DFT results

According to r2SCAN shifted to the HSE06 gap, Cm2SCl4 (space group C2/c) has an index of refraction along b at a wavelength of 589 nm of 2.07, an index of refraction for a-polarized light (589 nm) of 2.10 and a RI (λ = 589 nm, ⊥ ab plane) of 2.14. According to r²SCAN, the (011̄3) face of trigonal tin ditelluride (space group #164) has a work function φ of 5.3 eV. According to r2SCAN+rVV10, orthorhombic MnAcFrSe₃ (space group #63) has a distance to the convex hull of 41 meV/atom, a crystal density of 5.80 g/cm3 and an E_form (SOC) of -1.679 eV atom⁻¹. At the r²SCAN level, orthorhombic Zn₂Sm (space group #74) shows a real part of the dielectric function at 633 nm of -6.0 and an imaginary part of the dielectric function at 633 nm of 17. At the r²SCAN level, rhombohedral ThPd₃Ba₄O₁₂ (space group #166) shows an E_f of -2.2 eV atom⁻¹. According to HSE06, FeB-type titanium monoboride has a volume per atom of 10 Å³ per atom. Experiment gives it a volume of 10.67 Å³/atom (diffraction). According to r2SCAN+rVV10 shifted to the HSE06 gap, tetragonal Na₂RbSbS₄ (space group #121) has a n(0) of 1.99, an optical dielectric constant of 3.94, a RI at 589 nm of 2.06, a zero-frequency electronic birefringence Δn(0) of 0.033, a Δn(589 nm) of 0.036 and an Abbe number of 17. According to HSE06+SOC, electron carriers in monoclinic Pd₂Ni₂Ti₂ZrAs₄ (space group #6) has a S (900 K, doping 1e+18 cm⁻³) of 1 uV/K, a S (900 K, doping 1e+19 cm⁻³) of 0 uV/K, a S (900 K, doping 1e+20 cm⁻³) of -7 uV/K and a S (900 K, doping 1e+21 cm⁻³) of -49 uV/K. At the HSE06 level, the (010) face of monoclinic titanium orthosilicate (space group #14) (8.8 Å film) shows a calculated electronic band gap of 4.0 eV. At the r²SCAN level, tetragonal GaMg₂AgS₄ (space group #121) (at 600 K) shows an a-axis lattice thermal conductivity of 1.7 W/m-K, a b-axis lattice thermal conductivity of 1.7 W/m-K and a lattice part of the thermal conductivity along c of 1.4 W/m-K. According to r²SCAN, tetragonal GaMg₂CuS₄ (space group #121) has a mean Bader charge on copper atoms of 0.53 e, a mean Bader charge on magnesium atoms of 1.67 e, a mean Bader charge on gallium atoms of 1.32 e and a mean Bader charge on sulfur atoms of -1.30 e. At the optB86b-vdW level, orthorhombic GaNi₂Y₂ (space group #71) shows a density of states within about 0.2 eV of the Fermi energy of 0.718 states/eV per atom. At the r2SCAN+rVV10 level, rhombohedral WNb₂Ba₄O₁₂ (space group #160) shows a modulus of rigidity of 67 GPa and a Young modulus of 170 GPa. According to r²SCAN, the (011̄2) face of rhombohedral Zr₂PTe (space group #160) has an E_surf of 1.0 J/m^2. At the r²SCAN level, rutile NbO2 (space group P42/mnm) (no spin) shows a Young modulus of 268 GPa. According to r2SCAN+rVV10, triclinic Ga₃N₂O₂F₁₁ (space group #2) has a bulk modulus K of 46 GPa. According to r²SCAN, PdZn2In (space group Cmcm) has an E_f of -0.3 eV atom⁻¹. At the HSE06 level, monoclinic CrSe₃ (space group #14) shows a calculated 1L band gap of 1.71 eV. According to r²SCAN, trigonal HgGeS (space group #156) has a powder SHG coefficient of 42.6 pm/V, a max. d_SHG (all polarizations parallel) of 62.0 pm/V and a Miller's delta of 0.042 pm/V. According to HSE06, triclinic C₁₆H₁₇IN₂O₃ (space group #2) has a calculated direct gap Eg^dir of 4.19 eV, a calculated electronic band gap Eg with SOC included of 4.16 eV and a calculated minimum direct band gap with spin-orbit coupling of 4.16 eV. At the r2SCAN+rVV10 level, monoclinic La₆SbAs₃P₂ (space group #12) shows a shortest La–As distance of 3.03 Å, a shortest La–P distance of 3.03 Å and a shortest La–Sb distance of 3.17 Å. At the LDA+SOC level, RhTeBr (space group P3m1) shows an electron band mass of 0.65 m_0. At the r2SCAN with HSE06 band edges level, Tc3Pt on amorphous HfO2 (remark: a learned potential made the glass; doubtful) shows an EF − Ev at the interface of 3.555 eV. According to r²SCAN, CuTi2O5 (space group C2/c) has a Cu a-axis RMS displacement at 298 K of 0.086 Å, an rms displacement u_rms of Cu along [010] at T = 298 K of 0.065 Å, a root-mean-square displacement of copper along the c axis at 298 K of 0.067 Å, a Ti a-axis RMS displacement at 298 K of 0.067 Å, an rms displacement u_rms of Ti along [010] at T = 298 K of 0.073 Å and a root-mean-square displacement of titanium along the c axis at 298 K of 0.067 Å.